| Compound | Symmetry | Case | Method | Remark | Result | experimental value |
|---|---|---|---|---|---|---|
| Sr3Si2B6O16 | P-1 | neutral Sr vacancy, site 1a at 0 0 0, Sr-rich | r²SCAN | - | defect formation energy 11.2 eV | - |
| BaCuSeF | P4/nmm | - | rev-vdW-DF2 | - | calculated band gap 1.4 eV | band gap = 3.0 eV (optical measurement) |
| (100)-oriented V₂S₅ surface | Fdd2 | - | r²SCAN | - | surface energy 0.3 J/m² | - |
| Tl₂InAlTe₄ | C2 | - | r2SCAN+rVV10 | - | mean Bader charge (Tl) 0.48 e; mean Bader charge (In) 0.82 e; mean Bader charge (Al) 1.97 e; mean Bader charge (Te) -0.94 e | - |
| monoclinic HfO2 | P21/c | Mg on Hf's site next to a vacancy of O | HSE | the host may rearrange around Mg_Hf–v_O(+2) | transition level above valence band (+2/0) 0.97 eV; transition level below conduction band (+2/0) 4.72 eV | - |
| Ni3IrGe2 | Pmc21 | - | r²SCAN | - | elastic constant (C11) 323 GPa; elastic constant (C12) 174 GPa; elastic constant (C13) 179 GPa; elastic constant (C22) 314 GPa; elastic constant (C23) 174 GPa; elastic constant (C33) 234 GPa | - |
| Ca3RuO6 | P21/c | at 300 K | r²SCAN | - | lattice thermal conductivity within one 100 nm grain (a) 2.4 W/(m K); lattice thermal conductivity within one 100 nm grain (b) 2.3 W/(m K); lattice thermal conductivity within one 100 nm grain (c) 2.6 W/(m K) | - |
| Ag2Co2F7 | I41/amd | - | r2SCAN+U | - | electrons per atom (filled shells, Ag 4d) 9.8; band centre from the Fermi level (filled shells, Ag 4d) -1.32 eV; electrons per atom (filled shells, Co 3d) 7.0; band centre from the Fermi level (filled shells, Co 3d) -3.28 eV; electrons per atom (filled shells, F 2p) 5.7; band centre from the Fermi level (filled shells, F 2p) -4.23 eV | - |
| SrBe₂N₂ | I4/mcm | - | r²SCAN | - | mean electron mass 0.42 electron masses | - |
| Ba₈Ca₇HgMo₈F₅₆ | P1 | - | r2SCAN+U | - | volume 15 Å³ per atom | - |
| ordered Cs₀.₇₅K₀.₂₅Au | Pmmm | - | r²SCAN | - | energy of formation -0.3 eV per atom | - |
| LaCoC2 | P41 | - | optPBE-vdW | - | calculated band gap 0.0 eV | - |